Calculated properties

Formula, Space group, System, Method, Remark, Result, experiment
hollandite TiO2, I4/m, -, r2SCAN meta-GGA, -, titanium electric field gradient (V_zz) -2.49 ×10²¹ V/m²; asymmetry parameter of the electric field gradient at Ti 0.93; Ti NQCC (absolute value) 14.9 MHz; highest pure quadrupole resonance frequency of titanium 2.89 MHz, "TiO2 (I41/amd): quadrupole coupling = 4.79 MHz (for Ti, for ⁴⁹Ti, at room temperature, by nuclear magnetic resonance, on a powder); TiO2 (P42/mnm): field gradient asymmetry = 0.19 (for Ti, at room temperature, by nuclear magnetic resonance, on a powder)"
rhombohedral AcI2F, R3m, -, HSE06 hybrid DFT, -, calculated energy band gap 4.3 eV, -
rhombohedral AuNa2Rb3Sb2, R-3m, -, MS-PBEl, doubtful: it includes the strain energy of another functional's geometry, formation energy per atom -0.5 eV/atom, -
monoclinic phosphorus (P), P2/m, -, r²SCAN+rVV10 shifted to the HSE06 gap, -, "n (λ = 589 nm, E at 28° to c) 3.20; refractive index at 589 nm in a direction 42° from the a axis 3.67; b-axis refractive index at 589 nm 3.75", "P (tetragonal red (red P-IV)): refractive index = 2.72 (single crystal, in the basal plane)"
orthorhombic cesium permanganate (CsMnO4), Pnma, -, r2SCAN meta-GGA, -, elastic modulus c11 29.7 GPa; elastic modulus c12 13.3 GPa; elastic modulus c13 11.9 GPa; elastic modulus c22 24.0 GPa; elastic modulus c23 7.6 GPa; elastic modulus c33 30.3 GPa, -
orthorhombic VSbSe3, Pnma, at 600 K, r²SCAN+rVV10, -, heat-carrier mean free path (median) 12 nm; thermal-conductivity-weighted median phonon group velocity 1.8 km s⁻¹; median τ_ph (heat carriers) 8.1 ps, -
SrAgO2, P4/mmm, -, r2SCAN meta-GGA, -, DOS within ~0.4 eV of E_F 0.151 states/eV per atom, -
Ni3Sn4 (100)/MgS (100) contact, -, -, r²SCAN+rVV10 with HSE06 band edges, this method failed a lab check: a barrier's change between two metals on one substrate, Schottky barrier to the conduction band 1.18 eV; Schottky barrier to the valence band 2.65 eV, -
CaLaCuGaO5, Cm, -, r²SCAN+U, -, ΔE_hull 40 meV per atom; theoretical density 5.54 g cm⁻³, -
tetragonal ZnSn4Se5, I4, -, DFT (PBEsol), -, average volume per atom 25 Å3/atom, -
monoclinic ZrHf3S2Se6, Pm, "free-standing 2D crystal, 2 layers", mTASK, -, hole conductivity effective mass (directional harmonic mean) 0.235 mₑ, -
inverse perovskite InTi3N, -, +1% biaxial strain in the (001) plane, revTPSS, -, calculated energy band gap 0.0 eV, -
rhombohedral NbAgBa3S6, R-3c, -, r²SCAN+rVV10, -, average volume per atom 26 Å3/atom, -
SrGeN2, P21/c, "(001) surface, 7.9 Å film", DFT-LDA, -, calculated E_g (direct) 1.381 eV, -
stannite-type SnHgCu2Te4, -, -, PET-OMAD-S (machine-learned potential), -, direction-averaged lattice contribution to the thermal conductivity at room temperature 2.168 W/m-K; phonon thermal conductivity perpendicular to the c-axis at room temperature 2.344 W/m-K; lattice contribution to the c-axis thermal conductivity at room temperature 1.815 W/m-K; directionally averaged lattice thermal conductivity at room temperature without isotope scattering 2.182 W/m-K, "thermal conductivity = 1.1 W/(m K) (295 K, less the electrons' part, lattice part)"
orthorhombic Ni3Ta, Pmmn, -, r2SCAN meta-GGA, -, electronic density of states at the Fermi level N(E_F) 0.59 per eV per atom, -
tetragonal In3ZnLa4, P4/mmm, -, r2SCAN meta-GGA, -, bare Drude plasma energy 3.12 eV; unscreened plasma energy (minimum over polarisation directions) 3.03 eV; lowest-energy plasmon 11.61 eV; plasmonic figure of merit −ε′/ε″ at 633 nm 0.05; total solar absorptance of an opaque surface 40 %; visible light transmittance of a 10 nm film 19 %, -
tetragonal Ag2NaCl3, I4/mmm, -, AM05, -, electron band mass 0.31 mₑ, -
monoclinic Zn(H2PO2)2·H2O, P2_1/c, -, HSE06 hybrid DFT, -, calculated lowest direct bandgap 6.81 eV; calculated band gap with SOC 6.75 eV, -
CsCl-type IrY, -, -, r2SCAN meta-GGA, -, d ln μ/d ln V of the magnetic moment μ 4.76; bulk modulus under hydrostatic loading 138 GPa, -
Zn0.643Mg0.357V2O6, C2/m, random mixed crystal, r2SCAN meta-GGA, -, average nearest-neighbor distance d(Mg–O) 2.13 Å; average nearest-neighbor distance d(Zn–O) 2.13 Å, -
trigonal VCrInF6, P312, at 300 K, r²SCAN+U, -, frequency at 50% cumulative lattice thermal conductivity 105 cm-1; frequency at 90% cumulative lattice thermal conductivity 273 cm-1, -
hureaulite (Mn5(HPO4)2(PO4)2·4H2O), -, -, r²SCAN+U, -, modulus of rigidity 37.9 GPa; modulus of elasticity in tension 98.5 GPa; Poisson's ratio ν 0.30; theoretical density 3.19 g cm⁻³; bulk modulus under hydrostatic loading 81.5 GPa; universal anisotropy index A^U 0.33, "density = 3.185 g/cm³ (hureaulite, single crystal, natural mineral, yellow crystals, specific gravity)"
amorphous Ge0.25Te0.2Se0.55, -, -, r²SCAN+rVV10, a learned potential made the glass, harmonic specific heat at 500 K 0.281 J g⁻¹ K⁻¹; harmonic specific heat at 600 K 0.283 J g⁻¹ K⁻¹, -